Simulation summary

formula  symmetry  theory  remark  result  measured
NbNi12Si3  P4/mmm, No. 123  DFT (r2SCAN)  -  ΔE_hull 15 meV/atom; E_coh 5.15 eV per atom; density of states at the Fermi level 0.22 per eV per atom; bare Sommerfeld coefficient 8.2 mJ/(mol K²); calculated density 8.45 g/cm^3  -
Ag3Sn alloyed with Pd at 4 of 18 Ag positions and Pb at 1 of 6 Sn positions  -  DFT (r2SCAN)  it fails the test of stability  relative volume of formation -6.51 %; formation enthalpy -0.125 eV/atom; reaction energy for formation from competing phases 0.072 eV/atom  -
Sr2RhO4  I41/acd  DFT (r2SCAN)  -  ΔE_hull 0.0 meV/atom; E_coh 5.13 eV per atom; density of states at the Fermi level 0.37 per eV per atom; bare Sommerfeld coefficient 6.16 mJ/(mol K²); calculated density 5.93 g/cm^3  Sommerfeld coefficient = 17.71 mJ/(mol K²) (from 1.5 to 7 K, from the heat capacity, on a single crystal)
GaGeSe  R-3m  r²SCAN+rVV10, harmonic  -  ratio of upper to lower edge energy of the lowest-energy phonon gap with the r2SCAN meta-GGA (taken as 1 if gapless) 1.07; zero-point energy E_ZP from r2SCAN phonons 32.0 meV/atom; vib. entropy (298 K, r2SCAN) 103.5 J/(mol K)  -